Calculated properties

At the HSE06 level, B19 TiAu [Pmma] shows a mean density of states in a window of roughly ±0.2 eV centred on E_F of 0.515 states/eV per atom, a spin polarisation of the electronic states near the Fermi level of -18.34 % and a highest spin moment of any atom of 1.122 μB. As measured, it has an ordered moment of 0.15 μB (for Ti, at 2 K, by neutron diffraction, on a polycrystal).
According to HSE06, a (1 0 0)-oriented CoPt3 surface [I4/mmm, no. 139] (3.8 Å thick film) has a mean density of states in a window of roughly ±0.2 eV centred on E_F of 0.386 states/eV per atom, a spin polarisation of the electronic states near the Fermi level of -11.04 % and a highest spin moment of any atom of 2.640 μB.
At the HSE06 level, a (1 1 0)-oriented La3Cu2Zn surface [P4/mmm, no. 123] (7.7 Å thick film) shows a mean density of states in a window of roughly ±0.2 eV centred on E_F of 0.752 states/eV per atom.
At the HSE03 level, ZrTaSi [I4/mmm, no. 139] shows a mean density of states in a window of roughly ±0.2 eV centred on E_F of 0.408 states/eV per atom.
According to PBEsol, ZrCu2Sn [P63/mmc, no. 194] (under biaxial strain of -1.2% in the (0001) plane) has a mean density of states in a window of roughly ±0.2 eV centred on E_F of 0.233 states/eV per atom, an E(ε) − E(0) of 4.316 meV atom⁻¹ and an average in-plane stress (tensile positive) of -3.432 GPa.
At the HSE06 level, Ni3PdAg [C2/c] (remark: doubtful: the cell isn't fully relaxed) shows a mean density of states in a window of roughly ±0.2 eV centred on E_F of 0.264 states/eV per atom, a spin polarisation of the electronic states near the Fermi level of -16.27 % and a highest spin moment of any atom of 1.010 μB.
According to TASK, SrGa4 [I4/mmm, no. 139] has a mean density of states in a window of roughly ±0.2 eV centred on E_F of 0.166 states/eV per atom.
According to r²SCAN, a (0 0 1)-oriented MgLa2 surface [Cmcm, no. 63] (14.3 Å thick film) (remark: doubtful: the cells may differ in a second way, such as a distortion that only some of them made, so their differences needn't come from the stated change) has a mean density of states in a window of roughly ±0.2 eV centred on E_F of 1.141 states/eV per atom.
According to PBEsol, HfMoNb2Ge2 [I4mm, no. 107] has a mean density of states in a window of roughly ±0.2 eV centred on E_F of 0.658 states/eV per atom.
According to LDA, cubic Laves phase TaCo2 has a mean density of states in a window of roughly ±0.2 eV centred on E_F of 1.464 states/eV per atom, a spin polarisation of the electronic states near the Fermi level of -6.68 % and a highest spin moment of any atom of 0.168 μB.
According to optB88-vdW, Y2LuGaN [P4/mmm] (on the lattice of Y2ScGaN) has a mean density of states in a window of roughly ±0.2 eV centred on E_F of 0.381 states/eV per atom.
According to PBEsol, TiAl2 [Pmmn, no. 59] (under biaxial strain of +0.75% in the (001) plane) has a mean density of states in a window of roughly ±0.2 eV centred on E_F of 0.711 states/eV per atom, an E(ε) − E(0) of 0.885 meV atom⁻¹ and an average in-plane stress (tensile positive) of 1.401 GPa.